First-principles data

Compound  Space group  Case  Theory  Calculated energy gap [eV]  measured
CdTeS (S fraction 0.371)  F-43m, cubic  disordered solid solution  HSE06  1.52  -
Al3O4(OH)  Cc  -  HSE06  7.88  -
Ac2SeCl2  R-3m  -  r2SCAN+rVV10  0.00  -
Na3CrV2Se6  C2/m, monoclinic  -  HSE06  1.12  -
NbPSe  P4/nmm, tetragonal  on the lattice of UPSe  r2SCAN  0.00  -
SrCuSF  P4/nmm, tetragonal  (100) surface plane, 13.6 Å film  HISS  3.09  bulk SrCuSF (P4/nmm): band gap = 3.1 eV
V9MoW  Cm, monoclinic  -  SG4  0.00  -
ordered Hf0.5Zr0.5N  P6_3/mmc, hexagonal  -  rSCAN  0.00  -
Hf5N4  I4/m, tetragonal  -3.6% biaxial strain in the (110) plane  LDA (VWN)  0.00  -
SrNiPdGaSi  P4/nmm, tetragonal  1 + 1 superlattice  MS-B86bl  0.00  -
C12H4Br4O2  P2_1/c, monoclinic  at 4 GPa  HSE06+D3(BJ)  1.37  -
AlAsO4  C2221  -3% biaxial strain in the (001) plane  BLYP  4.39  -